Simulation summary

Task: estimate the r2SCAN result for Cu2 Ge2 La3 Rh2 Si2 (Immm).
Answer: unscreened plasma energy of free electrons 3.20 eV, least unscreened plasma energy over polarisations 3.14 eV, lowest plasmon 14.50 eV, sunlight absorbed by an opaque piece 49 %, daylight through a 10 nm film 33 % and width of hyperbolic range 0.00 eV

Task: estimate the r2SCAN+U result for the copper platinum oxide CuPtO₂ (Pmna).
Answer: Neel temperature 62 K, mean field temperature 85 K, Curie Weiss temperature -85 K, magnon bandwidth 44 meV and fastest magnon speed 16 km/s

Task: estimate the r2SCAN result for the niobium tin antimonide Nb₆SnSb (Amm2).
Answer: unscreened plasma energy of free electrons 2.94 eV, least unscreened plasma energy over polarisations 2.37 eV, lowest plasmon 19.63 eV, sunlight absorbed by an opaque piece 41 %, daylight through a 10 nm film 19 % and width of hyperbolic range 0.00 eV

Task: estimate the r2SCAN+rVV10 shifted to the HSE06 gap result for MnSnS4 (P2/m).
Answer: refractive index at long wavelengths 3.36, electronic permittivity 11.3, refractive index at 589 nm 4.05, birefringence at long wavelengths 0.492, birefringence at 589 nm 0.604 and onset of direct absorption at 1 per μm 1.20 eV

Q: What does HSE06 + spin-orbit coupling give for Cd1 Ge1 Te4 Tl2 (I4̄2m)?
A: The undoped Seebeck coefficient with scattering by density of states (300 K) is 49 μV/K, the undoped Seebeck coefficient with scattering by density of states (600 K) is 125 μV/K and the undoped Seebeck coefficient with scattering by density of states (900 K) is 101 μV/K.

Task: estimate the r2SCAN+U result for α-PtO₂ (P3̄m1).
Answer: volume 12 Å³/atom

Task: estimate the r2SCAN result for the Y-Mg-Al compound YMg₂Al (F4̄3m).
Answer: interband ε2 (0.5 eV) 74, interband ε2 (0.75 eV) 89, interband ε2 (1 eV) 39, interband ε2 (1.25 eV) 15, interband ε2 (1.5 eV) 13 and interband ε2 (2 eV) 25

Q: What does r2SCAN give for SrPt2GeSb (P21/m)?
A: The width of hyperbolic range is 0.00 eV and the mean interband ε2 from 800 to 2500 nm is 33.

Q: What does r2SCAN+rVV10 give for chalcopyrite AgInSe2 (I-42d)?
A: The shear modulus is 12.2 GPa, the Young's modulus is 34.1 GPa, the Poisson ratio is 0.39, the density is 5.72 g/cm³, the hydrostatic bulk modulus is 53.8 GPa and the universal anisotropy index is 1.0.
Measurements on it find a density of 5.81 g/cm³ (chalcopyrite, X-ray) and a bulk modulus of 42 GPa (chalcopyrite).

Task: estimate the r2SCAN + spin-orbit coupling result for holes in κ-Ga2O3 (Pna21) (remark: The holes are so heavy that they may hop rather than move in bands, which the calculation assumes).
Answer: Seebeck coefficient at 900 K (doping 1e+18 per cm³) 877 μV/K, Seebeck coefficient at 900 K (doping 1e+19 per cm³) 679 μV/K, Seebeck coefficient at 900 K (doping 1e+20 per cm³) 481 μV/K and Seebeck coefficient at 900 K (doping 1e+21 per cm³) 284 μV/K

Task: estimate the r2SCAN+rVV10 result for KCdPuTe3 (Cmcm).
Answer: magnetisation 0.28 T

Q: What does PBEsol give for the titanium indium nitride Ti₇InN₂ (Fm3̄m)?
A: The density of states within about 0.2 eV of the Fermi level is 1.044 states/eV per atom, the shear modulus (Hill average) is 75.08 GPa, the Young's modulus (Hill average) is 196.6 GPa, the elastic constant C11 is 274.8 GPa, the elastic constant C12 is 119.9 GPa and the elastic constant C44 is 73.55 GPa.

Task: estimate the HSE06 + spin-orbit coupling result for hole transport in ordered ZnTe₀.₇₅Se₀.₂₅ (P4̄3m).
Answer: highest power factor over relaxation time (with a coefficient of at least 100 microvolt per K, 900 K) 33 ×10¹⁰ W/(m K² s)

Q: What does MACE-MPA-0 (machine-learned potential) give for CGeSi6 (Cm) (remark: without LO-TO splitting)?
A: The highest zone-center phonon is 534 cm-1.

Task: estimate the r2SCAN+rVV10 result for C₈H₁₀N₂ (P2₁/c).
Answer: energy above hull 176 meV/atom, cohesive energy 4.77 eV/atom and density 1.31 g/cm³

Q: What does PET-MAD-S 1.6 (machine-learned potential) give for TiPdGeSi (Pmn21) (remark: without LO-TO splitting)?
A: The highest zone-center phonon is 363 cm-1.

Task: estimate the r2SCAN result for Mg2Pd3 (C2/m).
Answer: unscreened plasma energy of free electrons 5.19 eV, least unscreened plasma energy over polarisations 4.73 eV, plasmonic quality −ε1/ε2 at 633 nm 0.54, sunlight absorbed by an opaque piece 34 %, daylight through a 10 nm film 28 % and width of hyperbolic range 0.00 eV

Q: What does DD-RSH-CAM+SOC give for Rb3NaI8 (Cm)?
A: The computed smallest direct gap is 2.261 eV.

Task: estimate the r2SCAN+U result for the rubidium indium neptunium oxide Rb₂InNp₃O₁₂ (C2/m).
Answer: volume 18 Å³/atom

Q: What does r2SCAN give for the chromium vanadium selenide Cr₂VSe₄ (C2/m) (T = 300 K)?
A: The lattice thermal conductivity within one 100 nm grain (a) is 4.5 W/(m K), the lattice thermal conductivity within one 100 nm grain (b) is 7.2 W/(m K) and the lattice thermal conductivity within one 100 nm grain (c) is 5.3 W/(m K).

Q: What does HSE03 give for the Pd-In-Sn compound PdInSn (F4̄3m)?
A: The lowest optical phonon at the zone centre (negative if imaginary) is 124.3 cm⁻¹.

Q: What does r2SCAN+rVV10 give for the ScPO₄ (100)/Ag (111) interface (remark: this method failed a lab check: a work of adhesion's change between two substrates)?
A: The work of separation is 0.52 J/m², the work of adhesion (at most twice the metal's surface energy) is 0.52 J/m² and the contact angle is 125 degrees.

Q: What does r2SCAN give for the potassium copper titanium sulfide K₂Cu₂TiS₄ (P4₂/mcm)?
A: The quadrupole coupling size (Cu) is 9.26 MHz, the highest NQR line (Cu) is 4.76 MHz, the field gradient Vzz (Ti) is 1.23 ×10²¹ V/m², the field gradient's asymmetry (Ti) is 0.00, the quadrupole coupling size (Ti) is 7.33 MHz and the highest NQR line (Ti) is 1.57 MHz.

Q: What does HSE06 + spin-orbit coupling give for electrons in Na3In(PO4)2 (C2/m)?
A: The highest power factor over relaxation time (300 K) is 3.0 ×10¹⁰ W/(m K² s), the highest power factor over relaxation time (600 K) is 8.2 ×10¹⁰ W/(m K² s) and the highest power factor over relaxation time (900 K) is 15 ×10¹⁰ W/(m K² s).

Q: What does r2SCAN+U give for B1 Mn1 O3 (C2/c)?
A: The bulk modulus is 160 GPa.

Q: What does r2SCAN give for the yttrium tantalum oxide Y₃TaO₇ (Cmcm)?
A: The electron density of states mass is 4.4 m_e, the effective density of conduction states at 300 K is 2.3e+20 per cm³, the distance to the next conduction band is 0.00 eV, the hole mass is 1.8 m_e, the hole density of states mass is 2.0 m_e and the effective density of valence states at 300 K is 7.2e+19 per cm³.

Q: What does r2SCAN+rVV10 give for Mn1 O1 Sb1 (P4/nmm)?
A: The states at Fermi level with spin-orbit coupling is 0.27 per eV per atom.

Task: estimate the r2SCAN+rVV10 result for Ba4PdP2 (I-42d) (at 300 K).
Answer: median free path (heat carriers) 25 nm, median speed (heat carriers) 1.6 km/s and median lifetime (heat carriers) 13 ps

Task: estimate the SCAN+rVV10 result for the magnesium lead zinc telluride MgPb₂Zn₃Te₆ (Pmm2).
Answer: computed band gap 0.8 eV

Q: What does r2SCAN give for the scandium tungsten carbide Sc₅W₂C₇ (Cmmm)?
A: The computed band gap is 0.0 eV.

Task: estimate the r2SCAN result for the (112) face of ordered AlAs₀.₅P₀.₅ (P4̄m2) (outermost layer Al₂AsP, subsurface Al₂AsP, from the bulk band edges).
Answer: surface ionization energy 5.7 eV

Task: estimate the HSEsol result for spessartine (Mn₃Al₂Si₃O₁₂).
Answer: lattice constant a 11.528 Å
Experiment gives it a = 11.604 Å (103 K, diffraction).